crystal  space group  system  experiment  theory  result
CdMnZnTe3  Imm2  (010) surface, 6.6 Å film  -  DFT (PBEsol)  highest spin moment of any atom 4.176 Bohr magnetons
F$_5$NiRb$_2$  No. 123  double counting: following, kelvin: 600  -  PBEsol+DMFT at 600 K with no U on the anions  spectral weight on magnetic ions normalised to the total at the poorer edge of the DMFT energy gap, assigned 0 if there is no gap or a broad band sets it 0.0 %
W2S3Se  P-6m2  P-6m2 order with 20% unlike pairs  -  GFN1-xTB (tight binding)  V/N 17.4 Å³/atom
TiP-type AsZr  No. 194  +2.4% biaxial strain in the (0001) plane  unstrained AsZr (P63/mmc): volume = 20.16 Å³/atom (diffraction)  MACE-MPA-0 (machine-learned potential)  V/N 21.1 Å³/atom